First-principles data

Calculations on NpFe2Si2 (#139) with DFT-r2SCAN yield a principal component of the electric field gradient at the iron site of -1.42 ×10²¹ V/m², an asymmetry parameter η of the Fe EFG tensor of 0.24, a principal component of the electric field gradient at the silicon site of 2.64 ×10²¹ V/m² and an asymmetry parameter η of the Si EFG tensor of 0.29. With r2SCAN+rVV10, we obtain for Sr2MnInTe5 (#36) an absolute value of the spin moment μ_S at the Mn site (SOC included) of 4.22 Bohr magnetons and a net spin magnetic moment including spin–orbit interaction of 4.10 μB per formula unit. With DFT-r2SCAN, we obtain for LaRh2Ga9 (#191) an average QTAIM atomic volume of La of 25.2 Å^3, an average QTAIM atomic volume of Rh of 18.4 Å^3 and an average QTAIM atomic volume of Ga of 17.3 Å^3. With r2SCAN+U, we obtain for MgMn2(PO4)2F2 (#1) a μ_0M of 0.53 T. With DFT-r2SCAN, we obtain for YScAgIn (#216) a lattice parameter a of 7.205 Å, a theoretical density of 6.332 g/cm3 and a ⟨d_NN⟩ of 3.120 Å. With DFT-r2SCAN, we obtain for Sr4MgIn2 (#166) an absorption cross section per unit volume of a small sphere in water from 400 to 700 nm of 27 μm²/μm³ and an absorption cross section per unit volume of a small sphere in water from 700 to 1350 nm of 8.0 μm²/μm³. With DFT-r2SCAN, we obtain for InSn2S4 (Cmmm) an elastic stiffness constant C11 of 77.7 GPa, an elastic stiffness constant C12 of 23.2 GPa, an elastic stiffness constant C13 of 42.8 GPa, an elastic stiffness constant C22 of 115 GPa, an elastic stiffness constant C23 of 30.7 GPa and an elastic stiffness constant C33 of 98.4 GPa. With r2SCAN+rVV10, we obtain for SrZn2Bi2 (#69) a ⟨q_Bader⟩(Sr) of 1.43 e, a ⟨q_Bader⟩(Zn) of -0.08 e and a ⟨q_Bader⟩(Bi) of -0.63 e. Calculations on YU3P4 (#65) with DFT-r2SCAN yield an absolute value of the spin moment μ_S at the U site (SOC included) of 2.05 Bohr magnetons and a net spin magnetic moment including spin–orbit interaction of 7.29 μB per formula unit. Calculations on slaked lime (Ca(OH)2) (#15) with DFT-r2SCAN yield a density-of-states mass of conduction electrons of 0.49 m_e, an effective density of states in the conduction band at 300 K of 8.7e+18 cm^-3, a spacing of the two lowest CBs of 1.38 eV, an effective mass of a hole (m*_h) of 2.9 m_e, a m_dh* of 3.8 m_e and a hole effective density of states (Nv) at 300 K of 1.8e+20 cm^-3. With r2SCAN+rVV10 with HSE06 band edges, we obtain for Cr on Sn's site in MgSnAsP (I212121) (in the growth that favours it most) a formation energy with the Fermi level at midgap of 1.88 eV. With LDA+U, we obtain for Lu3O8 (#189) (remark: without LO-TO splitting) a highest Γ-point phonon frequency of 525 cm^-1. With DFT-HSE06, we obtain for RbPdH3 (P63/mmc) a calculated energy gap of 0.0 eV. Calculations on the AlSb–HgZnTe (Hg fraction 0.0625) heterointerface on a (110) AlSb substrate with HSE06 + spin-orbit coupling (remark: this method failed a lab check: barrier for electrons) yield a conduction band offset ΔE_c (positive if lower in AlSb) of -0.180 eV. Calculations on cristobalite-like GeSe2 (I-42d) with r2SCAN and r2SCAN+rVV10 (remark: signs depend on the cell's orientation) yield a linear electrooptic coefficient r41 (electronic only) of -4.76 pm/V and a linear electrooptic coefficient r63 (electronic only) of -5.06 pm/V. Calculations on GdV (Cmcm) with DFT-r2SCAN yield a volume of 24 Å^3/atom. With r2SCAN+rVV10, we obtain for Sn4BiSb (#47) a width of the photon-energy range with hyperbolic dispersion of 0.00 eV and a mean ε2 over 800–2500 nm (interband only, no Drude term) of 48. With r2SCAN with HSE06 band edges, we obtain for the point defect Cl(O) in bixbyite lutetia (at the defect's most favorable μ limit) an E_form at the VBM (q = +1) of -2.37 eV and an E_form at the VBM (q = -1) of 7.64 eV. With DFT-r2SCAN, we obtain for V2W4Al3C3 (#15) an E_form of -0.2 eV/atom. With DFT-r2SCAN, we obtain for Ga (Cmcm) a shear modulus of 21.4 GPa, a Young modulus of 57.7 GPa, a Poisson ratio of 0.35, a theoretical density of 6.39 g/cm3, a bulk modulus (K) of 61.7 GPa and a universal elastic anisotropy index of 2.9. Experiment gives Ga (Cmce) a Poisson's ratio of 0.22 (elastic moduli against pressure) and a bulk modulus of 58.8 GPa. Experiment gives Ga (orthorhombic, Cmce) a density of 5.9 g/cm³ (293 K). Experiment gives Ga (pseudotetragonal, Cmce) a shear modulus of 37.5 GPa (273 K) and a Young's modulus of 92.6 GPa (273 K). With DFT-r2SCAN, we obtain for ZnAlAsS (#160) an average QTAIM atomic volume of Zn of 14.5 Å^3, an average QTAIM atomic volume of Al of 6.5 Å^3, an average QTAIM atomic volume of As of 35.6 Å^3 and an average QTAIM atomic volume of S of 28.5 Å^3. Calculations on rhombohedral SbI3 (R-3) with optB86b-vdW yield an E_form of -0.3 eV/atom. As measured, it has a formation enthalpy of -100.4 kJ/mol (298 K). With DFT-r2SCAN, we obtain for the (100) surface of CsSb2F7 (C2/c) (ending in half a plane of Cs over F, from the bulk band edges) a surface electron affinity χ of 0.3 eV. Calculations on LiNd2OsO6 (#14) with DFT-r2SCAN yield a separation of the two highest valence bands in the VBM spin channel of 0.10 eV. Calculations on MgCr2Se4 (Fd-3m) with DFT-r2SCAN yield a shear modulus of 29.1 GPa, a Young modulus of 76.9 GPa, a Poisson ratio of 0.32, a theoretical density of 4.79 g/cm3, a bulk modulus (K) of 71.6 GPa and a universal elastic anisotropy index of 0.69. With DFT-r2SCAN, we obtain for NdOs2B2 (#70) an elastic stiffness constant C44 of 45.3 GPa, an elastic stiffness constant C55 of 62.7 GPa and an elastic stiffness constant C66 of 94.0 GPa. With r2SCAN+U, we obtain for Mn3NbO8 (#9) a bulk modulus (K) of 128 GPa. Calculations on Rb2Ce2S5 (#64) with r2SCAN+rVV10 yield an elastic stiffness constant C44 of 34.6 GPa, an elastic stiffness constant C55 of 15.6 GPa and an elastic stiffness constant C66 of 10.8 GPa. With r2SCAN+rVV10, we obtain for CoGaNbS4 (#164) a net spin moment of 0.1 μ_B/atom. Calculations on KPuTe4 (#125) with r2SCAN+rVV10 shifted to the HSE06 gap yield an ordinary refractive index at 589 nm of 4.02 and a refractive index along the c axis at 589 nm of 2.68. With DFT-r2SCAN, we obtain for Ti2NiZn2 (#129) an elastic stiffness constant C11 of 181 GPa, an elastic stiffness constant C12 of 97.3 GPa, an elastic stiffness constant C13 of 110 GPa, an elastic stiffness constant C33 of 161 GPa, an elastic stiffness constant C44 of 92.6 GPa and an elastic stiffness constant C66 of 80.6 GPa. With AM05, we obtain for SrCaNI (P-3m1) a conduction-band effective mass of 0.68 m_e.